DFT results

HSE predicts that CdAl7 intermetallic [#225] has a formation energy from the elements of 0.08 eV per atom. r²SCANh predicts that BaTi5O11 (barium titanium oxide) [#14] has a formation energy from the elements of -3.41 eV per atom. r²SCAN predicts that Ba2Ag4Cd5 intermetallic [#69] has a formation energy from the elements of -0.23 eV per atom. HSE06+D3(BJ) gives C8H18As2O4 [#12] (remark: doubtful: it includes the strain energy of another functional's geometry) a formation energy from the elements of -0.35 eV per atom. r²SCAN+SOC predicts that Au2HgGeTe4 [I-42m] has a formation energy from the elements of -0.07 eV per atom. r²SCAN+rVV10 gives NaGeNbO5 [#14] a formation energy from the elements of -2.44 eV per atom. r²SCAN gives AcScPuO6 [P-31c] a formation energy from the elements of -3.31 eV per atom. rev-vdW-DF2 gives yellow InCl a formation energy from the elements of -0.97 eV per atom. In experiments on InCl (P213), the formation enthalpy is -44.5 kcal/mol, or -0.965 eV/atom (298 K). r²SCAN gives LaRhZn4 intermetallic [#216] a formation energy from the elements of -0.39 eV per atom. r²SCAN predicts that Ba3Ag2Sn3 intermetallic [#63] has a formation energy from the elements of -0.60 eV per atom. r²SCAN gives Mn2TlAs2 (manganese thallium arsenide) [#139] a formation energy from the elements of -0.30 eV per atom. r²SCAN gives Ti4Cr2In5 intermetallic [#10] a formation energy from the elements of -0.10 eV per atom. r²SCAN+D4 predicts that α-TeO2 has a formation energy from the elements of -1.10 eV per atom. In the lab, it shows a formation enthalpy of -323.3 kJ/mol, or -1.117 eV/atom (298 K, Barin thermochemical tables). r²SCAN predicts that Ru2Cu4Si (ruthenium copper silicide) [#139] has a formation energy from the elements of -0.09 eV per atom. r²SCAN predicts that Ca6Pd5 intermetallic [#71] has a formation energy from the elements of -0.62 eV per atom. r²SCAN+U predicts that Ag2CuO4 (silver copper oxide) [#7] has a formation energy from the elements of -0.34 eV per atom. r²SCAN predicts that MgZn3(CO3)4 [#148] has a formation energy from the elements of -1.73 eV per atom. r²SCAN+rVV10 gives Tm4S3 [R-3m] a formation energy from the elements of -1.92 eV per atom. vdW-DF3-opt2 predicts that Ti2SnC MAX phase has a formation energy from the elements of -0.79 eV per atom. r²SCAN+rVV10 gives Ba3InBi3 intermetallic [#176] a formation energy from the elements of -0.90 eV per atom. r²SCAN predicts that GaVO4 (gallium vanadium oxide) [#30] has a formation energy from the elements of -2.29 eV per atom. r²SCAN gives CaTa2Ni4 intermetallic [#123] a formation energy from the elements of -0.24 eV per atom. r²SCAN gives PbSnZnTe3 (lead tin zinc telluride) [#44] a formation energy from the elements of -0.30 eV per atom. r²SCAN predicts that Ba3Pb2Ge2 (barium lead germanide) [#71] has a formation energy from the elements of -0.61 eV per atom.